[lab-measured] CH4N6 (P21/c, Z = 4, 293 K, diffraction): volume of the conventional unit cell = 423.2 Å³
[lab-measured] Rb2LiFeF6 (R-3m, hexagonal axes, Z = 6, structure refinement): volume of the conventional unit cell = 862 Å³
[lab-measured] LuMnO3 (hexagonal, P63cm, Z = 6): volume of the conventional unit cell = 361.2 Å³
[lab-measured] HgBr (I4/mmm, 8 atoms per cell): volume of the conventional unit cell = 240 Å³
[lab-measured] K2SnCl6 (cubic, Fm-3m, Z = 4): volume of the conventional unit cell = 1000 Å³
[lab-measured] NbAs (I41md, 8 atoms per cell): volume of the conventional unit cell = 139.2 Å³
[lab-measured] GdScGe (I4/mmm, 12 atoms per cell, 295 K, powder diffraction): volume of the conventional unit cell = 282.9 Å³
[lab-measured] NaSbF6 (Fm-3m, 32 atoms per cell): volume of the conventional unit cell = 552 Å³
[lab-measured] CeVO4 (zircon, I41/amd, 24 atoms per cell, 300 K, neutron powder diffraction): volume of the conventional unit cell = 356 Å³
[lab-measured] Cu2MnAl (L21, Fm-3m, 16 atoms per cell, 298 K): volume of the conventional unit cell = 210.5 Å³
[lab-measured] YBO3 (Cmcm, 60 atoms per cell, diffraction): volume of the conventional unit cell = 653.5 Å³
[lab-measured] Na2CoGeO4 (Pc, Z = 2, diffraction): volume of the conventional unit cell = 214 Å³